Calculated properties

1. Ta2VFe4Al (space group P4/mmm), double counting: fixed, bands: r2scan, kelvin: 600: r2SCAN+DMFT at 600 K with a fixed double counting, paramagnetic paramagnet's gap by DMFT 0.0 eV, paramagnet's largest lasting local moment along one axis by DMFT 0.47 μB, largest instantaneous local moment along one axis by DMFT 1.88 μB
2. delta-PbCsI3: DFT-PBE formation energy -1.05 eV/atom; vs experimental value: formation enthalpy = -538.9 kJ/mol (solution calorimetry in DMSO)
3. Ga4SbAs3 (space group P-43m), missing antimony atom (v_Sb): r2SCAN+rVV10 with HSE06 band edges (remark: further charges may be stable) transition level above valence band (+1/-1) 0.37 eV, transition level below conduction band (+1/-1) 0.46 eV
4. Sr4Zn (space group I4/mmm): DFT-r2SCAN elastic constant (C11) 34.0 GPa, elastic constant (C12) 3.3 GPa, elastic constant (C13) 10.1 GPa, elastic constant (C33) 28.2 GPa, elastic constant (C44) 10.2 GPa, elastic constant (C66) 5.8 GPa
5. CrAl3 (space group I4/mmm): the RPA on formation and cohesion (on r2SCAN's orbitals) cohesive energy by the RPA 3.49 eV per atom, formation energy by the RPA -0.171 eV per atom; vs experimental value: CrAl3 (phase not stated): formation enthalpy = -12 kcal/mol (298 K)
6. Pt2Pd3Mn3 (space group Cmmm): DFT-r2SCAN mean Bader charge (Mn) 0.94 e, mean Bader charge (Pd) -0.38 e, mean Bader charge (Pt) -0.85 e
7. YAgSe2 (space group P2/m), on the lattice of YAgS2: DD-RSH-CAM+SOC calculated band gap 2.02 eV
8. Cr2SiO4 (space group Fddd), 300 K: r2SCAN+U median free path (heat carriers) 49 nm, median speed (heat carriers) 3.6 km/s, median lifetime (heat carriers) 12 ps